Within r²SCAN, Th5Si4Te3 (space group R3m, rhombohedral) is found to have a bulk modulus of 84 GPa.
Within r²SCAN, elpasolite Rb2NaYF6 is found to have a D_calc of 3.83 g/cc, an E_compound − E_competing phases of 3 meV atom⁻¹ and an E_coh of 4.78 eV/atom.
Na4IF3 (space group Pm-3m, cubic) was studied in r²SCAN (remark: doubtful: it includes the strain energy of another functional's geometry), where its alloy formation enthalpy from the Fm-3m parent compounds NaI and NaF equals 396.8 meV atom⁻¹.
VMnGe (space group Pnma, orthorhombic) was studied in r²SCAN, where its D_calc equals 6.93 g/cc, its E_compound − E_competing phases equals 30 meV atom⁻¹, its E_coh equals 4.20 eV/atom and its electronic density of states at the Fermi level N(E_F) equals 0.32 per eV per atom.
Within PBEsol, from the optical spectrum, Sc4Zr4Pt7Cu (space group P4/mmm, tetragonal) (wavelength: 633, thickness: 10) is found to have an intraband plasma frequency of 4.56 eV.
α-Sn (space group Fd-3m) (+1% biaxial strain in the (001) plane) was studied in GGA-PBE, where its electronic DOS in a window of about ±0.2 eV centered on the Fermi energy equals 0.065 states/eV per atom, its E(ε) − E(0) equals 1.261 meV atom⁻¹ and its average in-plane stress (tensile positive) equals 0.546 GPa.
Within r²SCAN, HfTiC2 (space group P4/nmm) is found to have a lowest zone-center optical phonon frequency (negative if imaginary) of 127.5 cm^-1.
Within a learned potential, quasi-harmonic to first order, on a structure that the potential relaxed and DFT didn't, MgPd6BBi (space group P4_2/mmc, tetragonal) is found to have an axial thermal expansivity (1/c)(dc/dT) at 300 K from an ML potential of 15.2 ppm/°C.
CuAu-ordered Ga2PAs (ε_biax = -3% in the (001) plane) was studied in GW (G₀W₀@PBE), where its calculated lowest direct band-gap energy E_dir equals 2.095 eV. Experimentally, GaP0.5As0.5 (alloy, F-43m) has a smallest direct gap of 2.04 eV (polycrystal, 1e+17 carriers per cm³, 300 K, electroreflectance).
Within r²SCAN, Mn5S8 (space group P-3m1) is found to have a D_calc of 3.59 g/cc, an E_compound − E_competing phases of 38 meV atom⁻¹, an E_coh of 3.91 eV/atom and an electronic density of states at the Fermi level N(E_F) of 0.32 per eV per atom.
Within GGA-PBEsol, trigonal SrGe2 is found to have a bulk modulus of 51 GPa.
smithsonite (ZnCO3) (space group R-3c, rhombohedral) (at a pressure of 2.5 GPa) was studied in GGA-PBE, where its atomic volume equals 9.6 Å^3/atom. Measurements on ZnCO3 (R-3c) at ambient pressure find a volume of 9.39 Å³/atom (diffraction).
Within BKS (force field), SiO2 (space group P6_222, hexagonal) is found to have an atomic volume of 13.8 Å^3/atom. When it is measured, the volume is 13.23 Å³/atom (diffraction).
SrMn2Bi2 (space group P-3m1, trigonal) was studied in r²SCAN, where its conduction-band effective mass equals 0.81 m_e.
hcp Mg (at a pressure of 1 GPa) was studied in PET-OMAD-S (machine-learned potential) (remark: without LO-TO splitting), where its highest Γ-point phonon frequency equals 262 cm^-1. In experiments on Mg (hcp, P63/mmc) at ambient pressure, the highest zone-centre phonon is 7.23 THz (290 K, Γ3+ mode, from force-constant fit to measured phonon data).
Within r²SCAN, Ba2Tl3Ga (space group Cm, monoclinic) is found to have an atomic volume of 32.2 Å^3/atom.
Within r²SCAN, MnNi4Pt (space group Amm2, orthorhombic) is found to have a formation enthalpy of -0.20 eV/atom.
A two-dimensional structure of β-InSe (3 monolayers) was studied in rVV10, where its cleavage energy equals 0.32 J/m2.
Within optB86b-vdW, RaGa2Cl8 (space group P422, tetragonal) is found to have a D_calc of 3.00 g/cc and an E_compound − E_competing phases of 44 meV atom⁻¹.
Mn3ScO6 (space group P1, triclinic) was studied in r²SCAN+U+rVV10, where its D_calc equals 4.79 g/cc and its E_compound − E_competing phases equals 60 meV atom⁻¹.
Within GGA-PBEsol, Pb4Te3Se (space group Pmmm, orthorhombic) is found to have a bulk modulus of 47 GPa.
CsCeTa2O7 (space group P4/mmm, tetragonal) was studied in r²SCAN, where its shear modulus μ equals 44 GPa and its Young's modulus (Y) equals 112 GPa.
Within r²SCAN, a solid solution of 50 mol% GaP in GaAs, Be-doped at a level of 10^19.9 cm⁻³, after growth at 1000 °C with anion share 0.67 is found to have a log10 p (cm^-3) of 19.90, a log10 of the compensating charge concentration in cm⁻³ of 15.67, a log₁₀(solubility/cm⁻³) of 20.42 and a solute supersaturation Δμ of -0.290 eV.
Within PBEsol with the coupling to phonons, PdPtAuH (space group I4mm, tetragonal) is found to have a Sommerfeld coefficient of 4.01 mJ/(mol K²).